Computed values

formula; symmetry; case; theory; volume [A^3/atom]; observed
Lu; P6₃/mmc, hexagonal; (0001) plane strained biaxially by +3%; GGA-PBEsol; 28.8; unstrained Lu (P63/mmc): volume = 29.50 Å³/atom (diffraction)